Calculations on rhombohedral graphite (carbon) with r2SCAN+rVV10 yield an average volume per atom of 8.7 Å³/atom. Experimentally, it has a volume of 8.74 Å³/atom (diffraction).
Calculations on KNaPtCuSn2 (space group P2_1/c) with r2SCAN meta-GGA yield an average volume per atom of 22.9 Å³/atom.
Calculations on BaZnO2 (space group P3121) (-3% uniaxial strain along [1-100]) with r2SCAN+rVV10 yield an average volume per atom of 16.4 Å³/atom. When unstrained BaZnO2 (P3121) is measured, the volume is 17.00 Å³/atom (diffraction).
With r2SCAN meta-GGA, we obtain for TiRh5 (space group Cmmm) an average volume per atom of 13.9 Å³/atom.